Calculated properties

| Compound | Symmetry | Theory | Mean atomic volume of the structure optimised with a machine-learned potential and not with DFT [Å³ per atom] | E_f (MLIP energy and geometry, not DFT-relaxed) [eV/atom] | MLIP energy above competing phases (MLIP-relaxed structure, no DFT relaxation) [meV/atom] | lab value |
|---|---|---|---|---|---|---|
| MgPdSb | P6₃mc, #186 | a learned potential, on a structure that the potential relaxed and DFT didn't | 20.14 | -0.581 | 104 | - |
| Li₂Mg₂S₃ | R-3m, #166 | a learned potential, on a structure that the potential relaxed and DFT didn't | 16.16 | -1.639 | 22 | - |
| Ir5PtBe4 | P4/mmm | a learned potential, on a structure that the potential relaxed and DFT didn't | 11.40 | -0.497 | 14 | - |
| Rh₆Si₂B | P-62m, #189 | a learned potential, on a structure that the potential relaxed and DFT didn't | 12.26 | -0.497 | 88 | - |
| Li₂Ca₃C₄ | Pmmm, #47 | a learned potential, on a structure that the potential relaxed and DFT didn't | 17.52 | 0.010 | 190 | - |
| LiHgB₃O₆ | C2/m, #12 | a learned potential, on a structure that the potential relaxed and DFT didn't | 13.56 | -2.238 | 78 | - |
| magnesium bismuthide | Ia-3, #206 | a learned potential, on a structure that the potential relaxed and DFT didn't | 30.64 | -0.306 | 12 | Mg3Bi2 (P-3m1): formation enthalpy = -150 kJ/mol (298 K, thermochemical tables) |
| tin(II) fluoride | Pna2₁, #33 | a learned potential, on a structure that the potential relaxed and DFT didn't | 16.79 | -2.360 | 7 | SnF2 (C2/c): formation enthalpy = -672.1 kJ/mol, or -2.322 eV per atom (at 298 K, by solution calorimetry); SnF2 (P212121): volume = 18.11 Å³/atom (diffraction) |
| La₂GeC | I-42d, #122 | a learned potential, on a structure that the potential relaxed and DFT didn't | 23.51 | -0.607 | 36 | - |
| Ca₄Co₉O₁₈ | Pbam, #55 | a learned potential, on a structure that the potential relaxed and DFT didn't | 10.00 | -1.749 | 140 | - |
| YRe2Al4 | Cmcm | a learned potential, on a structure that the potential relaxed and DFT didn't | 17.12 | -0.317 | 110 | - |
| VWO₅Cl | Pmc2₁, #26 | a learned potential, on a structure that the potential relaxed and DFT didn't | 14.82 | -2.000 | 100 | - |
| Si₄CN₄ | I-43m, #217 | a learned potential, on a structure that the potential relaxed and DFT didn't | 11.26 | -0.960 | 93 | - |
| Li4AlSi2 | P-4m2 | a learned potential, on a structure that the potential relaxed and DFT didn't | 15.37 | -0.189 | 88 | - |
| Li2PtCd | F-43m | a learned potential, on a structure that the potential relaxed and DFT didn't | 15.52 | -0.407 | 7 | - |
| Hf₅O₇F₆ | P2/m, #10 | a learned potential, on a structure that the potential relaxed and DFT didn't | 13.70 | -3.864 | 101 | - |
| NaSmVO4 | Aem2 | a learned potential, on a structure that the potential relaxed and DFT didn't | 12.03 | -2.875 | 67 | - |
| GaTeCl | P2₁3, #198 | a learned potential, on a structure that the potential relaxed and DFT didn't | 27.93 | -0.787 | 90 | GaTeCl (Pnnm): volume = 28.80 Å³/atom (diffraction) |
| LuAlSe₃ | Pnma, #62 | a learned potential, on a structure that the potential relaxed and DFT didn't | 27.30 | -1.589 | 8 | - |
| Rb₂Li₇GaO₆ | Cmm2, #35 | a learned potential, on a structure that the potential relaxed and DFT didn't | 11.56 | -1.984 | 75 | - |
| SrIr₂BP | Fdd2, #43 | a learned potential, on a structure that the potential relaxed and DFT didn't | 16.82 | -0.627 | 124 | - |
| Na8TiO6 | R-3 | a learned potential, on a structure that the potential relaxed and DFT didn't | 12.02 | -1.796 | 167 | - |
| BaBeMn₂O₄ | I-42m, #121 | a learned potential, on a structure that the potential relaxed and DFT didn't | 12.57 | -2.385 | 173 | - |
| LiMgPt₂B | Pmc2₁, #26 | a learned potential, on a structure that the potential relaxed and DFT didn't | 13.81 | -0.502 | 97 | - |